Simulation summary

Ga(NO2)(NO3)4 in C2, (110) surface by r2SCAN+rVV10 (remark: may be polar) => surface energy 0.2 J m-2
YbAgGe in P-62m by revPBE+D3 => volume 20 Å³/atom [observed: volume 19.81 Å³/atom (diffraction)]